crystal, space group, system, method, remark, calculated energy gap [eV], experiment
monoclinic CoZrP, #11, -, HSE06, -, 0.0, -
MgCd4S4Te, R3m, +1.2% uniaxial strain along [0001], AM05, -, 0.0, -
orthorhombic SnSeS, #24, "superlattice, 1/1 stacking", GW (G0W0 from HSE06), "doubtful: the k-mesh, or the interpolation on it, may be too coarse", 3.3, "SnSeS (alloy, P-3m1): band gap 1.59 eV (nanostructure, diffuse reflectance)"
tetragonal Al2Ir2Ba, #129, -, HSE06, -, 0.0, -